DFT results

* orthorhombic NbYO4 in Cmcm, orthorhombic: r²SCAN+U E_form -3.4 eV atom⁻¹
* cubic In2Sn in Fm-3m, cubic: PBEsol E_form 0.1 eV atom⁻¹
* cubic perovskite AlLaO3: r2SCAN E_form -3.6 eV atom⁻¹ [observed: La2Al2O6 (R-3c): formation enthalpy = -3588 kJ/mol (298 K)]
* trigonal Hg2Ti2C in P-3m1, trigonal: PBEsol E_form -0.6 eV atom⁻¹
* AlH3 in R-3c: PBEsol E_form 0.0 eV atom⁻¹ [observed: formation enthalpy = -12 kJ/mol (298 K, calorimetry)]
* tetragonal MgNaF3 in P4/mbm, tetragonal: r2SCAN E_form -3.5 eV atom⁻¹ [observed: MgNaF3 (Pnma): formation enthalpy = -1716 kJ/mol (298 K)]
* Sr2OsVO6 in C2/m: r²SCAN+U E_form -2.5 eV atom⁻¹
* Ac2C2Te in C2/m: r²SCAN+rVV10 E_form -0.9 eV atom⁻¹
* orthorhombic PtY2Ca in Pnma, orthorhombic: PBE E_form -0.6 eV atom⁻¹
* NaLi2CaF5 in Pmm2: r2SCAN E_form -3.4 eV atom⁻¹
* monoclinic Rb3(OH)3·2H2O in Pm, monoclinic: PBEsol E_form -1.3 eV atom⁻¹
* NiAl5 in P4/mmm: SevenNet-l3i5 (machine-learned potential) E_form -0.3 eV atom⁻¹